DFT (r2SCAN) gives Ce4O4S3 (Pbam) (at 600 K) a single-grain lattice thermal conductivity κ_l (a axis, 100 nm grain) of 0.90 W/m-K, a κ_L ∥ b (within one 100 nm grain) of 0.72 W/m-K and a lattice thermal conductivity κ_L of an individual 100 nm crystallite along the c axis of 1.3 W/m-K. PET-OMat-S (machine-learned potential) predicts that Y2PtTe (R3m, No. 160) has a G_VRH of 29.36 GPa, a Hill-averaged Young's modulus of 76.35 GPa, an elastic stiffness c11 of 93.27 GPa, an elastic stiffness c12 of 40.85 GPa, an elastic stiffness c13 of 50.79 GPa and an elastic stiffness c33 of 105.6 GPa. DFT (r2SCAN) gives Bi2OS2 (Ibam, No. 72) (+1.5% [100]/[001] shear strain) (remark: without LO-TO splitting) a highest phonon wavenumber at q = 0 (without LO–TO splitting) of 448 1/cm. DFT (r2SCAN) predicts that Au2NbVS4 (P-6m2, No. 187) has a largest local spin moment inside an integration sphere of 1.03 μ_B. r2SCAN+rVV10 gives LiBaLaCl6 (P-31c, No. 163) a density of states effective mass for electrons of 46 m_e, an effective conduction band density of states (300 K) of 7.9e+21 per cm³, an energy of the next conduction band above the lowest one of 0.00 eV, an effective mass of a hole (m*_h) of 10 m_e, a m*_DOS,h of 17 m_e and a hole effective density of states (Nv) at 300 K of 1.8e+21 per cm³. DFT-PBEsol predicts that Na2ScSbTe4 (P2/m, No. 10) has a lowest q = 0 optical phonon frequency ν_opt (minus sign if imaginary) of 41.30 1/cm. DFT (r2SCAN) gives Ba5Zn4In (P4/mmm, No. 123) a spectral reflectance R(λ) at 450 nm of 65 %, a spectral reflectance R(λ) at 550 nm of 62 %, a spectral reflectance R(λ) at 633 nm of 57 % and a spectral reflectance R(λ) at 650 nm of 56 %. DFT (r2SCAN) gives KBa3RhO6 (R-3c, No. 167) a ΔE_hull of 0.0 meV per atom, a cohesive energy of 4.83 eV/atom and a mass density of 5.84 g/cm3. r2SCAN with HSE06 band edges gives an aluminum atom occupying a silicon lattice site (Al(Si)) in olivine-type Mg2SiSe4 (under the most favorable growth conditions for the defect) (remark: further charges may be stable) a formation energy in the +1 charge state with the Fermi level at the valence band maximum of 1.19 eV, a formation energy in the 0 charge state with the Fermi level at the valence band maximum of 0.86 eV and a formation energy in the -1 charge state with the Fermi level at the valence band maximum of 1.34 eV. r2SCAN+rVV10 gives Ga3Mo4Se10S (P321, No. 150) a mass density of 5.87 g/cm3, an E_hull (compound itself excluded from the hull) of 22 meV per atom and a cohesive energy of 4.24 eV/atom. DFT (r2SCAN) predicts that NiPd3Cu6 (P21/m) has a ΔE_f of -0.06 eV/atom. DFT (LDA) gives TiFe4Ir (F-43m) (spins tetrahedral) a net magnetic moment μ of 0.00 Bohr magnetons per atom. hybrid DFT (HSE06) predicts that thorium(IV) phosphide (I-43d, No. 220) has a V/N of 22.9 Å³/atom. In experiments on Th3P4 (I-43d), the volume is 22.72 Å³/atom (diffraction). DFT (r2SCAN) gives Cd3(BO3)2 (P-1) a density of states effective mass for electrons of 0.39 m_e, an effective conduction band density of states (300 K) of 6.2e+18 per cm³, an energy of the next conduction band above the lowest one of 3.08 eV, an effective mass of a hole (m*_h) of 3.3 m_e, a m*_DOS,h of 5.2 m_e and a hole effective density of states (Nv) at 300 K of 3e+20 per cm³. hybrid DFT (HSE06) gives SrRh2Ge2 (I4/mmm, No. 139) a calculated E_gap of 0.00 eV. DFT (r2SCAN) gives LaPd2BiAs (P4/nmm, No. 129) a DOS at the Fermi level of 0.33 per eV per atom.